| Formula | Space group | System | observed | Theory | Remark | Result |
|---|---|---|---|---|---|---|
| Sr6YMn(BO3)6 | #2 | neutral Sr vacancy (VSr), 2i, frac. coords. 0.27 0.65 0.16, μ_Sr at the Sr-rich limit | - | r²SCAN+U | - | total moment difference (final − initial) -2 μB |
| CoAg2Cu2 | #139 | biaxially strained by +2% in the (001) plane | - | PBEsol | - | a-axis length 2.780 Å; c-axis length 17.30 Å; density ρ 9.983 g/cm^3; ⟨dNN⟩ 2.536 Å; shortest Cu–X distance (X in the first shell) 2.441 Å; first-shell Cu bond distance (max.) 2.896 Å |
| UB2O6 | C2/c | - | density = 5.1 g/cm³ (calculated from X-ray cell, X-ray diffraction), formation enthalpy = -2543 kJ/mol (298.15 K, reaction calorimetry) | r²SCAN+rVV10 | - | formation energy relative to the convex hull 0.0 meV per atom; cohesive energy (E_coh) 6.85 eV per atom; density ρ 5.27 g/cm^3; formation energy per atom including spin-orbit coupling -2.895 eV per atom |
| (001)-oriented MoSi2 contact on (110)-oriented silicon, with selenium substituted for silicon at the interface | - | at a coverage of 1.59 × 10¹⁴ atoms cm⁻² | - | r2SCAN | the contact is strongly strained; an idealized interface; this method failed its lab check | energy on the substitutional site in the interior of Si relative to the main interface site 1.47 eV; relative energy when substituting for Si in the 5th Si atomic layer (main interface site = 0) 1.32 eV; energy at the substitutional site in the second Si atomic layer relative to the main interface site 0.34 eV; energy of the substitutional solute in the first atomic layer on the Si side, relative to the primary interface site 0.00 eV; energy change on moving the impurity from the main interface site to the Si site in the bulk of MoSi2 1.57 eV |
| BaSrInWO6 | #15 | - | - | r²SCAN+U | - | magnitude of CQ(Sr) 49.9 MHz; highest ν_NQR(Sr) 8.12 MHz; Vzz(In) 4.19 ×10²¹ V/m²; In quadrupolar asymmetry parameter ηQ 0.14; magnitude of CQ(In) 78.3 MHz; highest ν_NQR(In) 13.0 MHz |
| PtSi(110)//Si0.5Ge0.5(111) interface, C on Ge/Si site | - | at a coverage of 1.25 × 10¹⁴ atoms cm⁻² | - | r2SCAN | another sort of site lies lower; an idealized interface; this method failed its lab check | energy change on moving the impurity from the main interface site to the Ge site in the bulk of Si0.5Ge0.5 1.43 eV; energy change on moving the impurity from the main interface site to the Si site in the bulk of Si0.5Ge0.5 1.47 eV; energy at the Ge site in the sixth atomic layer of Si0.5Ge0.5 relative to the main interface site 1.36 eV; energy relative to the main interface site (Ge site, third atomic layer of Si0.5Ge0.5) 0.99 eV; relative energy when substituting for Si in the first Si0.5Ge0.5 atomic layer (main interface site = 0) 1.06 eV; relative energy when substituting for Si in the first PtSi atomic layer (main interface site = 0) 0.00 eV |
| Y2AgCu3 | P4mm | - | - | mBEEF | doubtful: it includes the strain energy of another functional's geometry | formation energy from the elements -0.24 eV per atom |
| ordered Hg0.5Zn0.5Se | #122 | - | - | r²SCAN+rVV10 | - | formation energy relative to the convex hull 17 meV per atom; cohesive energy (E_coh) 2.48 eV per atom; density ρ 6.92 g/cm^3; formation energy per atom including spin-orbit coupling -0.530 eV per atom |
| InGaTeSe | #160 | - | - | HSE06 | - | computed min. direct gap 1.36 eV |
| CaTe | P63/mmc | - | - | LDA+SOC | - | computed lowest direct bandgap 1.343 eV |
| YZn4 | #139 | - | - | r2SCAN | - | R(450 nm) 66 %; R(550 nm) 64 %; R(633 nm) 65 %; R(650 nm) 66 % |
| (10-10) Pd5Zn surface | #189 | 16.3-Å-thick slab | - | r²SCAN+D3(BJ) | - | E_surf 2.26 J m⁻² |
| Rh2PtZn3 | P-3m1 | - | - | r2SCAN | - | R(450 nm) 51 %; R(550 nm) 55 %; R(633 nm) 54 %; R(650 nm) 54 % |
| MgRhPdSb | #216 | - | - | r2SCAN | - | mean Bader charge on magnesium atoms 1.62 e; mean Bader charge on rhodium atoms -1.01 e; mean Bader charge on palladium atoms -0.77 e; mean Bader charge on antimony atoms 0.15 e |
| In2GaAlSe4 | #5 | biaxially strained by +4.5% in the (001) plane, cell otherwise fixed | - | r2SCAN | - | computed band-gap energy 1.84 eV |
| Y3Ni2Ru | #123 | - | - | r2SCAN | - | maximum ρλ over the transport axes 18.0 ×10⁻¹⁶ Ω m² |
| Sc8RhSn2 | #71 | - | - | r2SCAN | - | log-log slope of magnetic moment versus volume 0.55; B 73.0 GPa |
| ZnIn2Te4 | #121 | - | - | r²SCAN shifted to the HSE06 gap with spin–orbit coupling | - | ordinary refractive index at 589 nm 3.37; c-axis refractive index at 589 nm 3.55 |
| PbZnOTe | #186 | - | - | PBEsol | - | density ρ 7.633 g/cm^3; ⟨dNN⟩ 2.230 Å; a-axis length 4.105 Å; c-axis length 12.40 Å; average Pb-site bond length (3 nearest neighbors) 2.467 Å |
| spinel ZnCr2S4 | #227 | - | bulk modulus = 96 GPa (300 K, synchrotron powder XRD in a diamond anvil cell with helium) | OFR2 | - | K0 99 GPa |
| YScMgAg | F-43m | - | - | r2SCAN | - | ε2^inter(3 eV) 9.3; ε2^inter(5 eV) 6.9 |
| La5Mg4Zn4 | #87 | - | - | r2SCAN | - | density of states at the Fermi level 0.78 per eV per atom |
| Ca2YAu6 | #12 | - | - | r2SCAN | elastically unstable | elastic constant C46 4.2 GPa |
| ScInN | #166 | - | - | SevenNet-0 (machine-learned potential) | - | G_VRH 8.63 GPa; Young's modulus (Voigt–Reuss–Hill average) 24.15 GPa; elastic stiffness constant C11 119.2 GPa; elastic stiffness constant C12 92.45 GPa; elastic stiffness constant C13 10.55 GPa; elastic stiffness constant C33 27.91 GPa |
| Ca3IrCu2 | #62 | - | - | r2SCAN | - | mean atomic volume 23.9 Å3/atom |
| C9H10ClFO2S | #2 | - | - | r²SCAN with spin–orbit coupling | - | valence-band spin splitting 0.00 meV; spin-splitting coefficient αVB 0.00 eV Å; spin splitting of the conduction band 0.00 meV; conduction band spin splitting parameter αc 0.00 eV Å |
| GaMo4Te4Se4 | #216 | - | - | r²SCAN and PBEsol+U | - | ion-clamped dielectric constant 14.6; ε0 − ε∞ 0.31; index of refraction 3.82; birefringence δ 0.000; sub-gap reflectivity R 0.342; electronic polarizability αe 60.5 Å³ per formula unit |
| CdSbO2Cl | P21/m | - | - | HSE06 | - | computed band-gap energy 3.49 eV |
| (010) NiCo2Se4 surface | #12 | 5.3-Å-thick slab | - | r2SCAN | - | magnetic moment per atom 0.15 Bohr magnetons per atom |
| ZnS | #156 | neutral S vacancy (VS), 1a position, fractional coordinates 0, 0, 0.34, sulfur-rich environment | - | r2SCAN | - | energy of formation 4.02 eV |
| RbLiPb2Cl6 | #146 | - | - | r²SCAN+rVV10 | - | density of states effective mass for electrons 3.3 mₑ; effective density of states for electrons at room temperature 1.5e+20 cm⁻³; energy separation to the next conduction band 0.13 eV; hole mass 0.87 mₑ; hole density-of-states effective mass 0.83 mₑ; effective DOS Nv (T = 300 K) 1.9e+19 cm⁻³ |
| Mg3Ga2Se6 | #146 | - | - | r²SCAN+rVV10 | - | modulus of rigidity 17.1 GPa; Young's modulus E 44.4 GPa; Poisson's coefficient ν 0.30; density ρ 3.98 g/cm^3; B 37.0 GPa; A^U 0.18 |